Calculated properties

* Sr2BiVO6 [Cmc21]: r2SCAN (remark: signs depend on the cell's orientation) piezoelectric tensor component e15 -0.05 C/m², piezoelectric tensor component e24 -0.17 C/m², piezoelectric tensor component e31 0.13 C/m², piezoelectric tensor component e32 0.32 C/m², piezoelectric tensor component e33 0.21 C/m²
* K2P3 [Fmmm], hole transport: r2SCAN + SOC (remark: The undoped crystal's own electrons and holes change the coefficient by 10 μV/K or more up to 10¹⁸ per cm³ at 900 K, and the second set's often at heavier doping and lower temperature too. Those values hang on the gap, and on giving electrons and holes the same relaxation time. r2SCAN usually makes a gap too narrow. HSE06 gives these bands a gap of 1.28 eV) thermopower at 300 K for a doping level of 1e+18 cm⁻³ 474 uV/K, thermopower at 300 K for a doping level of 1e+19 cm⁻³ 280 uV/K, thermopower at 300 K for a doping level of 1e+20 cm⁻³ 116 uV/K, thermopower at 300 K for a doping level of 1e+21 cm⁻³ 27 uV/K
* LaAu2In3 [C2/m]: r2SCAN Im ε_inter at ħω = 3 eV 12, Im ε_inter at ħω = 5 eV 5.3
* BaPt6Sb4 [I-42m]: r2SCAN plasma frequency 3.31 eV, vF,rms 4.69 ×10⁵ m/s, ρ0 × λ 22.8 ×10⁻¹⁶ Ω m², smallest intraband plasma frequency 3.10 eV, ħω_p (max) 3.69 eV, resistivity–mean free path product along the best axis 19.0 ×10⁻¹⁶ Ω m²
* LaVOSe2 [C2/m]: r2SCAN shortest V–O bond length 1.98 Å, shortest La–O bond length 2.41 Å, shortest V–Se bond length 2.57 Å
* Ba5SrPt3 [P2/m]: r2SCAN plasma frequency 1.83 eV, vF,rms 4.12 ×10⁵ m/s, ρ0 × λ 62.1 ×10⁻¹⁶ Ω m², smallest intraband plasma frequency 1.70 eV, ħω_p (max) 1.97 eV, resistivity–mean free path product along the best axis 53.1 ×10⁻¹⁶ Ω m²
* RbK3As2O5 [Cm]: r2SCAN average QTAIM atomic volume of Rb 26.8 Å3, average QTAIM atomic volume of K 20.0 Å3, average QTAIM atomic volume of As 21.8 Å3, average QTAIM atomic volume of O 17.5 Å3
* ordered Ta0.2Nb0.8C [Immm]: r2SCAN shortest Ta–C bond length 2.22 Å, shortest Nb–C bond length 2.24 Å
* tantalum disilicide (TaSi2) [Fddd]: optPBE-vdW cell volume per atom 15.1 Å³/atom [expt.: TaSi2 (P6422): volume = 14.47 Å³/atom (diffraction)]
* Sc16MgCo24Ir7 [C2/m]: r2SCAN (remark: the magnetic order is undecided) largest atomic magnetic moment 1.64 Bohr magnetons, μ0M 0.00 T, magnitude of the spin polarization at the Fermi level 0.00 %, magnetic energy difference ΔE = E_other − EFM (lowest-energy other order) -3 meV per magnetic atom
* beta-cristobalite SiO2 [I-42d], +3% biaxial strain in the (110) plane: r2SCAN+D3(BJ) cell volume per atom 15.3 Å³/atom [expt.: unstrained SiO2 (P3121): volume = 12.62 Å³/atom (diffraction)]
* Li3Zn [I4/mmm]: r2SCAN+rVV10 cell volume per atom 16.2 Å³/atom
* zirconium monosulfide (ZrS) [P4/nmm], -3% biaxial strain in the (110) plane: HSE06 calculated band gap 0.00 eV [expt.: unstrained ZrS (NaCl type, Fm-3m): band gap = 0 eV (a metal, no gap)]
* YSc2Zn9 [R-3m]: r2SCAN D(EF) 0.56 per eV per atom
* LaAsTe(101)/cubic GeTe(100) interface: r2SCAN+rVV10 ideal work of separation 0.52 J/m², closest atomic contact across the interface 2.81 Å, interface dipole potential step ΔV -0.16 eV
* TiV5C6 [C2/m]: r2SCAN R(450 nm) 51 %, R(550 nm) 54 %, R(633 nm) 47 %, R(650 nm) 46 %